Calculated properties

At the PBEsol level, TiRh5 in #65 (ε_[001] = -2%, uniaxial) (remark: without LO-TO splitting) shows a highest-frequency Γ mode without LO–TO splitting of 261 cm^-1.
At the MACE-MPA-0 (machine-learned potential) level, Hg2Cd2S3Se in P4/mmm (remark: without LO-TO splitting) shows a highest-frequency Γ mode without LO–TO splitting of 210 cm^-1.
According to EAM (force field), Pt3Au2 in #166 (under +1.5% shear between [11-20] and [0001]) (remark: without LO-TO splitting) has a highest-frequency Γ mode without LO–TO splitting of 152 cm^-1.
At the r2SCAN level, TaNiCo4 in F-43m (remark: doubtful; without LO-TO splitting) shows a highest-frequency Γ mode without LO–TO splitting of 394 cm^-1.
According to r2SCAN, Sc2S3 in #167 (+0.8% biaxial strain parallel to (11-20)) (remark: without LO-TO splitting) has a highest-frequency Γ mode without LO–TO splitting of 345 cm^-1.
At the PET-OMat-S (machine-learned potential) level, AuZn5 in #189 (remark: without LO-TO splitting) shows a highest-frequency Γ mode without LO–TO splitting of 166 cm^-1.
According to PBEsol, ScHfP2 in #166 (remark: without LO-TO splitting) has a highest-frequency Γ mode without LO–TO splitting of 362 cm^-1.
According to CHGNet 0.3.0 (machine-learned potential), TaNb2Cr2Mo in #65 (+2.4% biaxial strain parallel to (010)) (remark: without LO-TO splitting) has a highest-frequency Γ mode without LO–TO splitting of 213 cm^-1.
At the SevenNet-l3i5 (machine-learned potential) level, MgCd5Te6 in #21 (under +1.5% shear between [010] and [001]) (remark: without LO-TO splitting) shows a highest-frequency Γ mode without LO–TO splitting of 229 cm^-1.
According to r²SCAN+D3(BJ), FrNa2AsSe4 in I-42m (remark: without LO-TO splitting) has a highest-frequency Γ mode without LO–TO splitting of 291 cm^-1.
According to PBEsol, YAu5 in P-62m (remark: without LO-TO splitting) has a highest-frequency Γ mode without LO–TO splitting of 178 cm^-1.
According to r²SCAN+U, MnV2(PO4)3 in C2/c (remark: has imaginary modes; without LO-TO splitting) has a highest-frequency Γ mode without LO–TO splitting of 1073 cm^-1.
According to SevenNet-l3i5+D3(BJ) (machine-learned potential), LiSb3O4I2 in #38 (remark: without LO-TO splitting) has a highest-frequency Γ mode without LO–TO splitting of 499 cm^-1.
According to PBEsol, Mg2GeO4 in #74 (remark: without LO-TO splitting) has a highest-frequency Γ mode without LO–TO splitting of 773 cm^-1. When Mg2GeO4 (Fd-3m) is measured, the highest zone-centre phonon is 777 cm⁻¹ (powder, Raman).
At the r2SCAN level, spinel Hf3N4 (remark: without LO-TO splitting) shows a highest-frequency Γ mode without LO–TO splitting of 818 cm^-1.
According to r2SCAN, MnPd2PtO6 in #65 (remark: without LO-TO splitting) has a highest-frequency Γ mode without LO–TO splitting of 711 cm^-1.
At the r2SCAN level, YFe2Ga2C in #123 (remark: without LO-TO splitting) shows a highest-frequency Γ mode without LO–TO splitting of 530 cm^-1.
At the r2SCAN level, FeGe2 in #140 (remark: without LO-TO splitting) shows a highest-frequency Γ mode without LO–TO splitting of 295 cm^-1.
At the r2SCAN level, InAlTeO6 in #163 (remark: without LO-TO splitting) shows a highest-frequency Γ mode without LO–TO splitting of 785 cm^-1.
At the HSE06 level, SrCa3Co2Ag2N2 in #69 (remark: without LO-TO splitting) shows a highest-frequency Γ mode without LO–TO splitting of 772 cm^-1.
According to AM05, ZnPd2Cu in #225 (remark: without LO-TO splitting) has a highest-frequency Γ mode without LO–TO splitting of 221 cm^-1.
At the rVV10 level, GeSn2S6 in #148 (remark: without LO-TO splitting) shows a highest-frequency Γ mode without LO–TO splitting of 329 cm^-1.
At the r²SCAN+U level, Y3VO6 in Ia-3 (remark: without LO-TO splitting) shows a highest-frequency Γ mode without LO–TO splitting of 605 cm^-1.
According to r2SCAN, Ba2VO4 in I4/mmm (+1% biaxial strain in the (100) plane) (remark: without LO-TO splitting) has a highest-frequency Γ mode without LO–TO splitting of 551 cm^-1.
At the PET-MAD-S 1.6 (machine-learned potential) level, GaNbO4 in #63 (remark: without LO-TO splitting) shows a highest-frequency Γ mode without LO–TO splitting of 915 cm^-1.
At the PET-MAD-S 1.6 (machine-learned potential) level, Tl2RbAsF6 in #225 (remark: without LO-TO splitting) shows a highest-frequency Γ mode without LO–TO splitting of 441 cm^-1.
At the rVV10 level, Mg5C in #166 (remark: without LO-TO splitting) shows a highest-frequency Γ mode without LO–TO splitting of 515 cm^-1.
According to HSE06, SrMgAg2 in R-3m (remark: without LO-TO splitting) has a highest-frequency Γ mode without LO–TO splitting of 235 cm^-1.
At the r2SCAN level, BaLaAlO4 in P212121 (remark: without LO-TO splitting) shows a highest-frequency Γ mode without LO–TO splitting of 792 cm^-1.
At the PBEsol level, LuTaO4 in I41/a (remark: without LO-TO splitting) shows a highest-frequency Γ mode without LO–TO splitting of 798 cm^-1.
At the r²SCAN+U level, InGa2MoO6 in C2/c (remark: without LO-TO splitting) shows a highest-frequency Γ mode without LO–TO splitting of 727 cm^-1.
At the r2SCAN level, PdInSn in #46 (remark: without LO-TO splitting) shows a highest-frequency Γ mode without LO–TO splitting of 195 cm^-1.